DFT results

LiNaKP₇ (space group #19), temperature: 300 by DFT (r2SCAN) -> lattice thermal conductivity along the most conductive direction at room temperature (BTE, r2SCAN) 0.49 W/(m·K), mean κ_lat at room temperature with no phonon–isotope scattering (r2SCAN phonon BTE) 0.46 W/(m·K), four-phonon contribution to the total scattering rate of heat-carrying phonons at room temperature (BTE, r2SCAN) 15.0 %, MFP below which phonons contribute 50% of κ_lat at room temperature (r²SCAN, BTE) 11.7 nm, lattice contribution to the thermal conductivity along a at room temperature (Boltzmann transport, r2SCAN functional) 0.45 W/(m·K), b-axis lattice thermal conductivity at room temperature from the Boltzmann transport equation with r2SCAN 0.43 W/(m·K)
Zn₂Pd₃Sr₂ (space group #12) by DFT (r2SCAN) -> free-carrier plasma energy without interband screening 4.67 eV, unscreened plasma energy (minimum over polarisation directions) 3.53 eV, lowest bulk plasmon energy 6.64 eV, plasmonic figure of merit −ε′/ε″ at 633 nm 0.44, solar absorptivity of the opaque material 39 %, light transmittance τ_v of a 10 nm layer 44 %
VIr₂Si (space group #123) by DFT (r2SCAN) -> atomic volume 13.5 Å³ per atom
C20H16Cu2N4O21V8 (space group P-1) by r2SCAN+rVV10 -> elastic stiffness C24 -4.4 GPa, elastic stiffness C25 1.3 GPa, elastic stiffness C26 -12.0 GPa, elastic stiffness C34 -6.1 GPa, elastic stiffness C35 1.8 GPa, elastic stiffness C36 1.4 GPa
CoFe₃Zr₂ (space group #194) by DFT (r2SCAN) -> magnetic moment at the Zr site -0.58 μ_B, magnetic moment at the Fe site 2.65 μ_B, magnetic moment at the Co site 1.82 μ_B
SnTiO₃ (space group #87) by hybrid DFT (HSE06) -> calculated energy band gap 2.32 eV; vs observed: SnTiO3 (R-3): band gap 1.82 eV (powder, diffuse reflectance)
FeLa₂BaS₅ (space group #140), (1 0 1) face, outermost layer a half-occupied layer of S, subsurface La by DFT (r2SCAN) -> atom-projected moment m of the Fe atoms closest to the surface 3.35 μ_B
Mn₃VTe₈ (space group #166) by rev-vdW-DF2 -> atomic volume 25.8 Å³ per atom
ZnSb (space group Imm2) by r2SCAN+rVV10 -> absorption cross section per particle volume (C_abs/V) for a small sphere immersed in water, 400 to 700 nm 13 μm²/μm³, absorption cross section per particle volume (C_abs/V) for a small sphere immersed in water, 700 to 1350 nm 3.6 μm²/μm³
non-crystalline HfO₂-La₂O₃-Sc₂O₃ (26.2 mol% La₂O₃ and 15.6 mol% Sc₂O₃, balance HfO₂) by r2SCAN+rVV10 (remark: a learned potential made the glass) -> Cahill-Pohl lower limit to the thermal conductivity at room temperature 0.84 W/(m·K), glass-limit thermal conductivity from Cahill's formula for T ≫ Θ_D 0.93 W/(m·K), longitudinal sound speed c_L 4.86 km s⁻¹, S-wave velocity 2.44 km s⁻¹
AlAg₆Ca₁₂ (space group #204) by DFT (r2SCAN) -> lightness (L*) 85, a* -1, CIELAB b* 5, C*_ab 5
BaAg2SiTeSe3 (space group P1) by r2SCAN+rVV10 -> mean Ag Bader volume 22.4 Å^3, mean Ba Bader volume 27.5 Å^3, mean Si Bader volume 9.8 Å^3, mean Te Bader volume 37.7 Å^3, mean Se Bader volume 32.4 Å^3
olivine-type Mg₂GeSe₄, substitutional Li on the Mg site, site 4c at 0.23 0.25 0.5 by r2SCAN with HSE06 band edges -> spectral width of the emission at room temperature (e⁻ capture, initial q = 0) 0.37 eV
Rb2PdBr2Cl2 (space group Pmm2) by r2SCAN + SOC -> E_g (r2SCAN+SOC) 1.55 eV
PuAgNaS₃ (space group #11) by DFT (r2SCAN) -> m_e* 6.30 mₑ
RhCaSr₃O₆ (space group #167) by DFT (r2SCAN) -> effective density of states in the valence band at room temperature 1.8e+20 per cm³, separation of the two highest valence bands in the VBM spin channel 0.03 eV, energy spacing ΔE between the α- and β-spin valence-band tops 0.17 eV